Calculated properties

Calculations on LaCo5Al2 (I4/mmm) with DFT-PBEsol yield a volume of 12.8 Å³/atom. With DFT (r2SCAN), we obtain for Mg2FeIr5B2 (P4/mbm) a volume of 12.8 Å³/atom. Calculations on AlBiSe (P2₁/m) with rVV10 yield a volume of 30.7 Å³/atom. Calculations on NaTiHg (Pmm2) with DFT (r2SCAN) yield a volume of 23.3 Å³/atom. Calculations on BePo (P6₃mc) with r2SCAN+rVV10 yield a volume of 25.0 Å³/atom. Calculations on NaGaSn₂Br₆ (R3) with r2SCAN+rVV10 yield a volume of 33.7 Å³/atom. Calculations on Sc₂S₃ (R3̄c) (+1.6% (112̄0) biaxial strain) with DFT (r2SCAN) yield a volume of 21.5 Å³/atom. Calculations on Na₁₆PtSn₄Te₁₂ (I23) with hybrid DFT (HSE06) yield a volume of 31.0 Å³/atom. With r2SCAN+U, we obtain for CaCoF₅ (P2₁/c) a volume of 13.9 Å³/atom. With SevenNet-l3i5 (machine-learned potential), we obtain for Rh₅Ge (C2/m) (at 9 GPa) a volume of 13.9 Å³/atom. With DFT (r2SCAN), we obtain for K₄UO₂(PO₄)₂ (P4₂/nmc) a volume of 16.6 Å³/atom. Measurements on it find a volume of 17.03 Å³/atom (diffraction). With hybrid DFT (HSE06), we obtain for ZnHfN₂ (P3m1) a volume of 12.1 Å³/atom.